Calculated properties

r2SCAN+U+rVV10 predicts that MgFe2I8 (C2/m, no. 12) has a mean atomic volume of 38.5 Å³/atom.
HSE06 gives ordered Mg0.5Hg0.5Te (R3m, no. 160) a mean atomic volume of 34.5 Å³/atom.
MS1 predicts that IrSn2 (Fm-3m, no. 225) (ε_biax = -1.5% in the (110) plane) has a mean atomic volume of 20.9 Å³/atom. Experimentally, unstrained IrSn2 (Fm-3m) has a volume of 21.22 Å³/atom (diffraction).
r2SCAN predicts that Zr2RhSi (Amm2) has a mean atomic volume of 18.3 Å³/atom.
r2SCAN gives Mn8TaSi7N16 (I-4, no. 82) a mean atomic volume of 10.8 Å³/atom.
r2SCAN+rVV10 predicts that TlScTiO4 (P4/nmm, no. 129) has a mean atomic volume of 13.5 Å³/atom.
r2SCAN gives SrPd4AlSn2 (R-3m, no. 166) a mean atomic volume of 20.1 Å³/atom.
r2SCAN gives Sc2Pt4ZnSi3 (P-4m2, no. 115) a mean atomic volume of 16.4 Å³/atom.
r2SCAN predicts that MgHf2C (P63/mmc) has a mean atomic volume of 18.2 Å³/atom.
PET-OMAD-S (machine-learned potential) predicts that rock-salt CdS (Fm-3m) (+3% uniaxial strain along [001]) has a mean atomic volume of 20.0 Å³/atom. In the lab, unstrained CdS (F-43m) shows a volume of 24.81 Å³/atom (diffraction).
r2SCAN+rVV10 predicts that RbAg2Br2Cl (P2_1/m, no. 11) has a mean atomic volume of 28.8 Å³/atom.
r2SCAN gives Mg2TiSiN4 (Pmn2_1, no. 31) a mean atomic volume of 11.5 Å³/atom.
r2SCAN+rVV10 predicts that FeCoPI (Pmm2, no. 25) has a mean atomic volume of 18.6 Å³/atom.
r2SCAN+SOC predicts that Ru2PtGa4 (I4/mmm, no. 139) has a mean atomic volume of 15.2 Å³/atom.
PBEsol predicts that GeSiC (Ima2) (at 3 GPa) has a mean atomic volume of 13.1 Å³/atom.
r2SCAN gives Cu2CdTiS4 (I-42m, no. 121) (-1% uniaxial strain parallel to [100]) a mean atomic volume of 20.0 Å³/atom.
PBEsol gives TlMgInI2Br4 (C2, no. 5) a mean atomic volume of 34.9 Å³/atom.
PBEsol gives In3AlP2Sb2 (Amm2, no. 38) (-2% uniaxial strain parallel to [100]) a mean atomic volume of 28.1 Å³/atom.
HSE12 predicts that IrRhPt10 (C2/m, no. 12) has a mean atomic volume of 14.9 Å³/atom.
HISS predicts that In2GaAl2N5 (R3m, no. 160) has a mean atomic volume of 12.3 Å³/atom.
SevenNet-l3i5 (machine-learned potential) gives RbCsZn2As2 (P-3m1) a mean atomic volume of 31.0 Å³/atom.
r2SCAN gives HfGa2-type TiAl2 a mean atomic volume of 15.7 Å³/atom. When TiAl2 (Cmmm) is measured, the volume is 16.09 Å³/atom (diffraction).
r2SCAN gives Al2NP (Pmc2_1, no. 26) (ε_biax = -3% in the (010) plane) a mean atomic volume of 14.2 Å³/atom.
r2SCAN predicts that cubic thallium(I) hexafluorosilicate (Fm-3m, no. 225) has a mean atomic volume of 16.6 Å³/atom.
PET-MAD-S 1.6+D3(BJ) (machine-learned potential) gives Bi4In4Se8TeS3 (Pm, no. 6) a mean atomic volume of 27.0 Å³/atom.
r2SCAN predicts that Hf2Zn3Al3 (Pmmm, no. 47) has a mean atomic volume of 16.2 Å³/atom.
r2SCAN gives NaCu7Sb8F48 (Fm-3m, no. 225) a mean atomic volume of 16.6 Å³/atom.
r2SCAN gives Y6CO2N3 (C2/m, no. 12) a mean atomic volume of 14.7 Å³/atom.
r2SCAN gives Ba2PdAu3In4 (P-4m2, no. 115) a mean atomic volume of 26.0 Å³/atom.
r2SCAN predicts that LiYMgWN4 (Pc, no. 7) has a mean atomic volume of 13.8 Å³/atom.
r2SCAN predicts that Ag2NiO2 (C2/m) has a mean atomic volume of 11.9 Å³/atom. Measurements on it find a volume of 11.82 Å³/atom (diffraction).
GFN1-xTB (tight binding) gives B4PAs2Sb (Pmm2, no. 25) a mean atomic volume of 13.5 Å³/atom.